First-principles data

compound  space group  case  measured  functional  remark  calculated smallest direct gap [eV]
diamond cubic Si  Fd-3m  (111) surface, 9.4 Å film, hydrogen-capped  bulk Si (Fd-3m): smallest direct gap 3.4 eV (298 K, at Γ)  HSE06@PBE  -  2.509
Li$_2$ZrN$_2$  P-3m1, no. 164  ε_[11-20] = +2%, uniaxial  -  PBEsol  -  2.392
WMo$_3$Te$_8$  P-6m2, no. 187  -  -  LDA  -  0.994
YNiSb  F-43m, no. 216  2 GPa  -  GW (G0W0@PBE)  -  1.644
zinc-blende GaAs  F-43m  -  band gap 1.43 eV (bulk)  GW (G0W0@LDA)  -  0.939
GeSi$_2$N$_4$  Pm, no. 6  -  -  HSE06@PBE  -  4.948
clausthalite (PbSe)  -  -  smallest direct gap 0.29 eV (rocksalt, 300 K)  PBE  -  0.439
zircon-type ZrSiO$_4$  -  5 GPa  -  PBEsol  -  5.107
CuPt-ordered InAlP2  R3m  -  In0.5Al0.5P (zincblende random alloy, F-43m): smallest direct gap 2.6 eV (film, low-temperature optical absorption)  PBE+D3  -  1.488
AlBPSb  P3m1  -  -  RPBE  -  1.043
wurtzite AlN  P63mc  +2.4% uniaxial strain along [1-100]  unstrained AlN (wurtzite, P63mc): band gap 6.2 eV (300 K, direct)  GW (G0W0@PBE)  -  5.736
zinc-blende AlP  -  ε_[001] = -1%, uniaxial  unstrained AlP (F-43m): smallest direct gap 3.62 eV  HSE06@PBE  -  4.131
3C-SiC  F-43m, no. 216  ε_[110] = +1%, uniaxial  unstrained SiC (3C, F-43m): smallest direct gap 5.8 eV (X5v-X1c critical point transition, assigned with band calculation, reflectivity)  r²SCAN  -  4.991
zinc-blende HfC  -  -  -  HSEsol  doubtful: the step to a band edge, which was taken from another method's bands, may not hold here  0.903
rutile SnO$_2$  -  4 GPa  SnO2 (P42/mnm) at ambient pressure: band gap 3.5 eV (approximate)  PBE  -  0.849
B3 BeS  -  ε_[111] = +1.5%, uniaxial  -  PBEsol  -  5.304
zinc-blende BAs  -  uniaxial strain ∥ [111]: +4.5%, transverse dimensions constant  unstrained BAs (zinc blende, F-43m): smallest direct gap 4.12 eV (300 K, spectroscopic ellipsometry)  GFN1-xTB (tight binding)  -  2.333
MgTaNbO$_6$  P-42$_1$m, no. 113  (100) surface, 9.5 Å thick film  -  PBEsol  -  2.850
AlSb  F-43m  +4.5% biaxial strain in the (001) plane  unstrained AlSb (F-43m): smallest direct gap 2.2 eV  PBE+SOC  -  0.511
MgCd2Te3  P3m1  +2% biaxial strain in the (0001) plane  -  mBJ  -  1.975
PbSb$_2$O$_6$  P-31m, no. 162  -  -  HSE06  -  3.580
HfSnO$_4$  P2/c, no. 13  (001) surface, 7.9 Å thick film  -  HSE06@PBE  -  3.831
AgBiS$_2$  R-3m, no. 166  at the lattice parameters of KBiS$_2$  -  HSE06@PBE  -  1.998
In2BP2As  I-4m2  -  -  vdW-DF-C09  doubtful: the gap is so narrow that the bands may be crossed or inverted  0.024
zinc-blende CdTe  F-43m  at 3 GPa  CdTe (zincblende, F-43m) at ambient pressure: band gap 1.43 eV (298 K)  GW (G0W0@PBEsol)  -  1.625
GaP  -  +0.5% (001) biaxial strain  unstrained GaP (zincblende, F-43m): smallest direct gap 2.78 eV (300 K, at zone centre)  GW (G0W0@PBEsol)  -  2.657
BiSbTe3  -  sheet, two layers, turned 180°, Te over Te  -  PBE  -  0.841
zinc-blende InP  F-43m  -2% biaxial strain in the (110) plane  unstrained InP (sphalerite, F-43m): band gap 1.3 eV  vdW-DF-cx  -  0.551
SiGe  P-3m1, no. 164  +2% (0001) biaxial strain  -  HSE06  -  0.396
galena (PbS)  Fm-3m, no. 225  -  smallest direct gap 0.41 eV (rocksalt, 300 K)  PBE  -  0.438
GaBPSb  P3m1, no. 156  6 GPa  -  WC  -  0.999
CuC$_5$N$_3$H$_4$S  P2$_1$, no. 4  2 GPa  -  PBE+D3(BJ)  -  1.217